crystal; space group; system; method; remark; result; measured
TiS2(0001) [P-3m1] on InSe(0001) [P-6m2]; -; -; r2SCAN+rVV10; -; "work of separation (WoS) 0.24 J m-2; shortest interfacial contact distance 3.45 angstrom; dipole-induced potential shift at the interface 0.43 eV"; -
rhombohedral RbTl2AlF6; R-3m, rhombohedral; -; r2SCAN meta-GGA; -; "number of 3p electrons per aluminum atom in filled states 0.5; normalized first moment of the occupied Al 3p projected density of states about the VBM -3.81 eV; number of 2p electrons per fluorine atom in filled states 5.7; normalized first moment of the occupied F 2p projected density of states about the VBM -2.40 eV"; -
CaAgTi(PO4)3; R3c; -; r2SCAN meta-GGA; -; "hole effective mass in the ab plane 1.2 m_0; c-axis hole effective mass 1.1 m_0"; -
orthorhombic KInSb4; Fdd2, orthorhombic; temperature: 300, bands: hse06, carriers: electrons, doping: 19; perturbation theory (r2SCAN); -; clamped-ion permittivity ε∞ used for AMSET transport calculations 16.8; -
melt-quenched amorphous Al2O3-SiO2-MgO-Sc2O3 (30.6 mol% Al2O3, 10.9 mol% MgO and 5.4 mol% Sc2O3, balance SiO2); -; -; HSE06 hybrid DFT; a learned potential made the glass; theoretical bandgap with tail states 5.736 eV; -
triclinic XeN2O4F2; P-1, triclinic; -; r2SCAN+D3(BJ); -; formation energy from the elements -0.34 eV per atom; -
spinel CuInSnS4; Imma, orthorhombic; negative charge carriers (e⁻); HSE06+SOC; -; "peak relaxation-time-normalized power factor at 300 K 5.2 ×10¹⁰ W/(m K² s); peak relaxation-time-normalized power factor at 600 K 14 ×10¹⁰ W/(m K² s); peak relaxation-time-normalized power factor at 900 K 26 ×10¹⁰ W/(m K² s)"; -
monoclinic In2RuI8; C2/m, monoclinic; -; r2SCAN+rVV10; -; "principal EFG component Vzz at the In site 8.77 ×10²¹ V/m²; η of the EFG at In 0.26; magnitude of CQ(In) 164 MHz; highest-frequency In NQR line 27.1 MHz; principal EFG component Vzz at the Ru site -2.62 ×10²¹ V/m²; η of the EFG at Ru 0.57"; -
cubic ordered Ba0.25Sr0.75F2; Pm-3m, cubic; F vacancy, at the defect's most favorable μ limit; r2SCAN with HSE06 band edges; -; ΔHf (EF = E_VBM + Eg/2) -2.00 eV; -
tetragonal Au5Ni; P4/mmm, tetragonal; -; r2SCAN meta-GGA; -; average volume per atom 16.3 Å^3/atom; -
CaRu2B2; I4/mmm; -; r2SCAN meta-GGA; -; "magnitude of CQ(Ru) 188 MHz; highest-frequency Ru NQR line 56.5 MHz; principal EFG component Vzz at the B site 1.90 ×10²¹ V/m²; η of the EFG at B 0.00; magnitude of CQ(B) 1.87 MHz; highest-frequency B NQR line 0.935 MHz"; -
hexagonal TiNiGa; P-62m, hexagonal; -; r2SCAN meta-GGA; -; "lightness in the CIE L*a*b* color space 80; CIE 1976 a* coordinate 1; CIELAB b* 1; metric chroma C*ab 1"; -
orthorhombic KNiScF6; Imma, orthorhombic; -; r2SCAN+U; -; "E above hull 61 meV per atom; density 2.91 g/cm³"; -
CaNiAl3; P21/m; -; r2SCAN meta-GGA; -; "interband ε2 at 0.5 eV 65; interband ε2 at 0.75 eV 49; interband ε2 at 1 eV 35; interband ε2 at 1.25 eV 24; interband ε2 at 1.5 eV 23; interband ε2 at 2 eV 17"; -
tetragonal Hf4N3; I4/mmm, tetragonal; -; r2SCAN meta-GGA; -; net magnetic moment μ 0.00 Bohr magnetons per atom; -
monoclinic Y5CS5; C2/m, monoclinic; -; r2SCAN meta-GGA; -; product of resistivity and electron mean free path along the least favourable axis 43.5 ×10⁻¹⁶ Ω m²; -
monoclinic ordered La3PTe0.5Se1.5; C2/m, monoclinic; -; r2SCAN+rVV10; -; "interband ε2 at 3 eV 4.4; interband ε2 at 5 eV 8.6"; -
AgHg2ScSe3S; Cm; -; DFT (PBEsol); -; formation energy from the elements -0.57 eV per atom; -
tetragonal bismuth orthoarsenate (BiAsO4); I4_1/amd, tetragonal; -; r2SCAN shifted to the HSE06 gap; -; "ordinary refractive index at 589 nm 2.07; index of refraction along c at a wavelength of 589 nm 2.16"; "BiAsO4 (tetrarooseveltite, scheelite type, I41/a): refractive index 2.2 (at 589 nm, mean index); BiAsO4 (β, I41/a): refractive index 2.2 (at 589 nm, only one index listed)"
Na4Tb3ScS8; R-3m; -; r2SCAN meta-GGA; -; "me* (∥ ab) 0.65 m_0; me* along c 1.2 m_0"; -
orthorhombic RbBaMnO4; Pnma, orthorhombic; -; r2SCAN+U; -; "magnitude of CQ(Ba) 60.4 MHz; highest-frequency Ba NQR line 32.2 MHz; principal EFG component Vzz at the Mn site 0.54 ×10²¹ V/m²; η of the EFG at Mn 0.69; magnitude of CQ(Mn) 4.28 MHz; highest-frequency Mn NQR line 1.19 MHz"; -
CdPtGeO5; C2/c; Cd on Pt's site; HSE06 hybrid DFT; further charges may be stable; "(-/2-) charge transition level above the VBM 0.72 eV; (-/2-) charge transition level below the CBM 1.65 eV"; -
monoclinic BaPd2O4; P2_1/m, monoclinic; -; HSE06 hybrid DFT; doubtful: two programs disagree under PBEsol; formation energy from the elements -1.14 eV per atom; -
orthorhombic V4W3Al; Pmmm, orthorhombic; -; r2SCAN meta-GGA; -; "ωp 3.58 eV; √⟨v_F²⟩ 3.38 ×10⁵ m/s; figure of merit ρ0λ 14.1 ×10⁻¹⁶ Ω m²; smallest intraband plasma frequency 2.76 eV; maximum Drude plasma frequency 4.48 eV; product of resistivity and electron mean free path along the most favourable axis 9.44 ×10⁻¹⁶ Ω m²"; -
triclinic U3O8(OH)2; P-1, triclinic; -; r2SCAN meta-GGA; -; "E above hull 0.0 meV per atom; crystal binding energy relative to isolated atoms 6.10 eV per atom; density 6.72 g/cm³; formation energy E_f calculated with spin–orbit coupling (SOC) -2.830 eV per atom"; -
triclinic SrCo2(AsO4)2; P-1, triclinic; -; r2SCAN+U; -; formation energy from the elements -1.84 eV per atom; -
orthorhombic Cu2Ag2Au3; Cmmm, orthorhombic; -; r2SCAN meta-GGA; -; "number of 3d electrons per copper atom in filled states 9.8; occupied Cu 3d band centre relative to EF -2.52 eV; number of 4d electrons per silver atom in filled states 9.9; occupied Ag 4d band centre relative to EF -4.60 eV; number of 5d electrons per gold atom in filled states 9.8; occupied Au 5d band centre relative to EF -4.76 eV"; -
Heusler Pd2TiIn; -; -; DFT (PBEsol); -; lattice constant a 6.360 angstrom; a = 6.365 Å
monoclinic La3Ge4Si2; C2/m, monoclinic; -; r2SCAN meta-GGA; -; "reflectivity for light of wavelength 450 nm 51 %; reflectivity for light of wavelength 550 nm 63 %; reflectivity for light of wavelength 633 nm 65 %; reflectivity for light of wavelength 650 nm 66 %"; -
hexagonal K2NaBi; P6_3/mmc, hexagonal; under biaxial strain of -3% in the (0001) plane; HSE06 hybrid DFT; -; wavenumber of the lowest-lying optical phonon at the Brillouin zone centre (negative if imaginary) 33.19 cm^-1; -
Hg8Te3Se5; Cm; -; r2SCAN+rVV10; -; bulk elastic modulus 21 GPa; -
monoclinic Pt5Sn; C2/m, monoclinic; -; r2SCAN meta-GGA; -; "absorption cross section per unit volume of a small sphere in water from 400 to 700 nm 16 μm²/μm³; absorption cross section per unit volume of a small sphere in water from 700 to 1350 nm 3.5 μm²/μm³"; -